According to DFT (LDA), Li2O (P4_2/mnm, tetragonal) has a volume of 9.2 Å³/atom. In experiments on Li2O (Fm-3m), the volume is 8.22 Å³/atom (diffraction).

According to DFT (LDA), MgBi4O8 (P-1) has a volume of 14.7 Å³/atom.

At the DFT (LDA) level, the neutral Cl vacancy (V_Cl) in RbCl2F (P4/mmm, tetragonal) (periodic cell with 32 atoms) shows a net spin moment of the cell of 1 μB and a largest spin moment on one atom of 0.648 μB.

According to DFT-r2SCAN, MgZrRh (Pnma) has a volume of 18.5 Å³/atom.

According to r2SCAN+U, Mn2Fe3Nb(PO4)6 (R3) has a bulk modulus of 133 GPa.

According to DFT-r2SCAN, Cr2Ir3B5 (Imm2, orthorhombic) has a sizes of spin moments (with spin-orbit coupling, Cr) of 1.31 μB.

According to DFT-r2SCAN, Ti4Ga3 (P6/mmm) has an interband ε2 (0.5 eV) of 52, an interband ε2 (0.75 eV) of 74, an interband ε2 (1 eV) of 42, an interband ε2 (1.25 eV) of 31, an interband ε2 (1.5 eV) of 25 and an interband ε2 (2 eV) of 20.

At the DFT-r2SCAN level, BaZrN2 (I-42d, tetragonal) shows a lowest optical phonon at the zone centre (negative if imaginary) of 99.93 cm⁻¹.

At the DFT-r2SCAN level, the (210) surface of TbMgCo4 (F-43m) shows a surface energy of 1.84 J/m2.

At the r2SCAN+D3(BJ) level, ZrNbI6 (P-31m, trigonal) (remark: doubtful: the cells may be in different spin or electronic states, so their differences needn't come from the stated change) shows a density of 5.384 g/cm³, a mean distance to the nearest neighbour of 2.856 Å, a lattice constant a of 7.278 Å, a lattice constant c of 6.357 Å and a mean distance from the Nb site to its 6 nearest neighbours of 2.851 Å.

At the r2SCAN + spin-orbit coupling level, electrons in Mg3In2F8 (C2/m) shows a highest power factor over relaxation time (300 K) of 13 ×10¹⁰ W/(m K² s), a highest power factor over relaxation time (600 K) of 35 ×10¹⁰ W/(m K² s) and a highest power factor over relaxation time (900 K) of 55 ×10¹⁰ W/(m K² s).

At the DFT-r2SCAN level, Ti2PdAl (P4/mmm, tetragonal) shows an elastic constant (C11) of 158 GPa, an elastic constant (C12) of 136 GPa, an elastic constant (C13) of 112 GPa, an elastic constant (C33) of 213 GPa, an elastic constant (C44) of 88.4 GPa and an elastic constant (C66) of 82.4 GPa.